W2Gd2O9 [Pbcn, No. 60]
functional: r2SCAN shifted to the HSE06 gap
direct absorption edge (α = 1 μm⁻¹): 4.16 eV
theoretical onset–gap separation (E_onset − E_gap): 0.41 eV
direct absorption edge (α = 10 μm⁻¹): 4.99 eV
α at 589 nm (direct transitions only): 0.00 per μm
theoretical maximum power conversion efficiency of a 0.5 μm thick solar cell from direct absorption: 0.0 %

RhTlF6 [C2/m, No. 12]
functional: r2SCAN+rVV10
in-plane electron effective mass: 0.97 m_e
DOS effective mass m_d* of the conduction band: 1.6 m_e
conduction-band effective DOS at room temperature: 5.3e+19 cm^-3
energy separation between the two lowest conduction bands: 1.48 eV
effective mass (holes): 11 m_e
effective hole mass in the layer plane: 7.7 m_e

Ni4VTi5 [Pmma, No. 51]
functional: r2SCAN
logarithmic volume derivative of the magnetic moment: 1.99
hydrostatic bulk modulus: 152 GPa

GaAgSc [P63/mmc, No. 194]
functional: r2SCAN
reflectance dip wavelength: 470 nm
R_min at the reflectivity dip: 40 %

OsCrKO6 [P312, No. 149]
functional: r2SCAN shifted to the HSE06 gap
theoretical onset–gap separation (E_onset − E_gap): 0.12 eV
direct absorption edge (α = 10 μm⁻¹): 1.69 eV
α at 589 nm (direct transitions only): 52 per μm
theoretical maximum power conversion efficiency of a 0.5 μm thick solar cell from direct absorption: 29.1 %

CuYSrSeS2 [Cmcm, No. 63]
functional: r2SCAN
remark: elastically unstable
calculated density: 4.58 g/cc

BiAu2Ca2 [Cmmm, No. 65]
functional: r2SCAN+rVV10
3d-projected local density of states at the Fermi level per eV per calcium atom: 0.19
5d-projected local density of states at the Fermi level per eV per gold atom: 0.030
6s-projected local density of states at the Fermi level per eV per bismuth atom: 0.024
6p-projected local density of states at the Fermi level per eV per bismuth atom: 0.33

La2IrPtZn [P4/nmm]
functional: r2SCAN
Bader partial charge averaged over La sites: 1.47 e
Bader partial charge averaged over Ir sites: -1.67 e
Bader partial charge averaged over Pt sites: -1.56 e
Bader partial charge averaged over Zn sites: 0.29 e

β-TiAl2O5, aluminum-site cadmium, 1 out of 12
functional: r2SCAN+D3(BJ)
net spin magnetisation per cell: 1 Bohr magnetons
maximum atom-resolved spin moment: 0.200 Bohr magnetons

Zn2Pd8Sb [C2/m, No. 12], (51-1) facet
functional: the study of adsorption in HSE06 (starting from r2SCAN's structures)
ΔE_H* (HSE06): -0.52 eV
ΔE_S* (HSE06): -0.898 eV
E_ads(H) − E_ads(S) (HSE06): 0.38 eV

Y7LaO12 [C2/c, No. 15], conduction-band electrons
functional: HSE06+SOC
Seebeck coefficient at room temperature and a carrier concentration of 1e+18 cm⁻³: -420 μV/K
Seebeck coefficient at room temperature and a carrier concentration of 1e+19 cm⁻³: -227 μV/K
Seebeck coefficient at room temperature and a carrier concentration of 1e+20 cm⁻³: -78 μV/K
Seebeck coefficient at room temperature and a carrier concentration of 1e+21 cm⁻³: -15 μV/K

Mg2InNbN4 [Pmn21]
functional: r2SCAN
r²SCAN energy gap without spin-orbit interaction: 3.00 eV

triclinic WCuO4
functional: r2SCAN+U
maximum local moment m_max: 0.73 Bohr magnetons
spontaneous magnetization: 0.00 T
FM stabilisation energy against the most favourable competing order: -9 meV per magnetic atom
lab value: ordered moment 0.67 μB (triclinic cuproscheelite, for Cu)

Sn2AcRbBr8 [P-1, No. 2], 119Sn Mössbauer parameters
functional: r2SCAN+rVV10
Sn Mössbauer isomer shift with respect to CaSnO3 or SnO2: 3.92 mm/s
QS(Sn): 0.94 mm/s
electric field gradient (EFG) V_zz at tin nuclei: -11.2 ×10²¹ V/m²
electric field gradient asymmetry η at the tin nucleus: 0.14

tetragonal CdSnP2(100) deposited on tetragonal InGaAs2(001) [zincblende (100)], lattice match 3
functional: HSE06
remark: not checked against measurements
valence band offset E_v(CdSnP2) − E_v(InGaAs2): -0.38 eV
conduction band offset E_c(CdSnP2) − E_c(InGaAs2): 0.24 eV

SnSi3 [Pm, No. 6], neutral vacancy on the silicon sublattice (site 9 of 9), in the silicon-rich limit, using a cell of 24 atoms
functional: GAM
remark: doubtful: it includes the strain energy of another functional's geometry
defect formation energy: 0.45 eV

AlAsSe4 [C2/c]
functional: r2SCAN+SOC
VB spin splitting: 0.00 meV
valence-band spin-splitting constant: 0.00 eV Å
energy separation of the spin-split conduction bands: 0.00 meV
k-linear conduction-band spin-splitting coefficient: 0.00 eV Å

Mn3Mg2O8 [C2/m, No. 12]
functional: r2SCAN+U shifted to the HSE06 gap
index of refraction at 589 nm approximately perpendicular to the bc-plane: 2.24
refractive index at 589 nm at 3° to the c axis: 2.40
n (E ∥ b, λ = 589 nm): 2.42

NiAs-type AlAs [P63/mmc, No. 194], aluminum-site mercury, 1 out of 18
functional: LDA
D(E) averaged from about 0.4 eV below to about 0.4 eV above E_F: 0.245 states/eV per atom

Sc2Co2Zn [C2/c]
functional: r2SCAN
electric field gradient (EFG) V_zz at scandium nuclei: 2.69 ×10²¹ V/m²
electric field gradient asymmetry η at the scandium nucleus: 0.53
Sc NQCC (absolute value): 14.3 MHz
max. NQR freq. (Sc): 2.98 MHz
electric field gradient (EFG) V_zz at cobalt nuclei: -1.88 ×10²¹ V/m²
electric field gradient asymmetry η at the cobalt nucleus: 0.44

wolframite-type NbScO4 [P2/c, No. 13], under biaxial strain of +3% in the (001) plane
functional: r2SCAN
lowest zone-center optical phonon frequency (negative if imaginary): 126.0 cm⁻¹
mean clamped-ion dielectric constant: 4.940
mean long-wavelength refractive index: 2.223

Ni0.667Zn2.333V2O8 [Cmce, No. 64], random solid solution
functional: HSE06
theoretical energy gap: 4.16 eV

HfCr2MgS6 [R3, No. 146]
functional: r2SCAN
energy above the ground-state hull: 91 meV atom⁻¹
cohesive energy of the solid: 4.60 eV per atom
calculated density: 4.39 g/cc
ΔE_f with SOC: -1.323 eV per atom

Mo2InCsO8 [P-3m1, No. 164], -2.4% [11-20] uniaxial strain
functional: HSE06
theoretical energy gap: 5.72 eV